Calculated properties

formula; symmetry; system; measured; theory; remark; result
C11H8BrN3O; P-1; at 1 GPa; -; RS-DDH; -; calculated smallest direct gap 4.331 eV
rock-salt AlN; -; +1.5% uniaxial strain along [001], other dimensions held; AlN (F-43m): smallest direct gap = 5.93 eV (film, spectroscopic ellipsometry); r2SCANh; -; calculated smallest direct gap 7.104 eV
LaRhPdSn; P-3m1; -; -; r²SCAN; -; "nearest neighbours (Pd–Sn) 2.73 Å; nearest neighbours (Rh–Sn) 2.73 Å; nearest neighbours (La–Rh) 2.95 Å"
BaMgVF6; P-31c; -; -; r2SCAN+U and HSE06; -; "electronic permittivity 2.07; ionic permittivity 4.38; refractive index 1.44; birefringence 0.004; reflectance below the gap 0.032; electronic polarisability 8.83 Å³ per formula unit"
Ge4SeS3; Pm; -; -; r²SCAN; -; "powder d 52.6 pm/V; largest d with pump and harmonic polarised alike 90.9 pm/V; Miller ratio 0.036 pm/V"
Mg5SeS4; I4/mmm; iron-for-magnesium substitution (Fe_{Mg}), site 2a at 0 0 0; -; r2SCAN with HSE06 band edges; -; emission width at 300 K (electron capture at charge +1) 0.37 eV
hafnon (HfSiO4); -; O(1s) photoemission peak; -; HSE; -; binding energy from the valence band top 527.12 eV
La2Zn6In; P-3m1; -; -; r²SCAN; -; "plasma frequency 4.11 eV; rms Fermi velocity 4.95 ×10⁵ m/s; resistivity times mean free path 15.8 ×10⁻¹⁶ Ω m²; lowest plasma frequency 3.87 eV; highest plasma frequency 4.55 eV; resistivity times mean free path along best axis 12.4 ×10⁻¹⁶ Ω m²"
double perovskite NaGdMgWO6; -; -; -; r²SCAN; -; "Neel temperature 1.8 K; mean field temperature 4.3 K; Curie Weiss temperature -3.4 K; magnon bandwidth 0.35 meV; fastest magnon speed 0.13 km/s"
Rb2KPaF8; I-4m2; -; -; r²SCAN; -; "distance to the next conduction band 0.00 eV; hole mass 36 m_e; hole density of states mass 26 m_e; effective density of valence states at 300 K 3.4e+21 per cm³; distance to the next valence band 0.00 eV"
Co2AuCuSn4 (10-10); P-3m1; 7.0 Å film; -; HISS; -; density of states within about 0.2 eV of the Fermi level 0.346 states/eV per atom
CaMn2NAs; Cmcm; -; -; GGA-PBEsol; not the ground state; "density of states within about 0.4 eV of the Fermi level 0.677 states/eV per atom; spin polarisation near the Fermi level -22.46 %; shear modulus (Hill average) 75.36 GPa; Young's modulus (Hill average) 193.7 GPa; highest zone-centre vibration of the computed cell 755.2 cm⁻¹; largest spin moment on one atom 1.020 μB"
Hg2TeBr3; P2_1/c; -; -; r2SCAN+rVV10; -; mean electron effective mass 0.80 electron masses
In3Al2P2As3; Imm2; -; -; LAK; -; hole mass (harmonic mean over directions) 0.260 m_e
V7Ga3; C2/m; -; -; r²SCAN; -; "electrons per atom (filled shells, V 3d) 3.9; band centre from the Fermi level (filled shells, V 3d) -1.60 eV; electrons per atom (filled shells, Ga 4s) 1.2; band centre from the Fermi level (filled shells, Ga 4s) -7.13 eV; electrons per atom (filled shells, Ga 4p) 2.7; band centre from the Fermi level (filled shells, Ga 4p) -2.90 eV"
Ba6Sb3P; P21/c; -; -; r2SCAN+rVV10; -; "shear modulus 9.6 GPa; Young's modulus 25.8 GPa; Poisson ratio 0.34; density 4.51 g/cm³; hydrostatic bulk modulus 25.0 GPa; universal anisotropy index 0.85"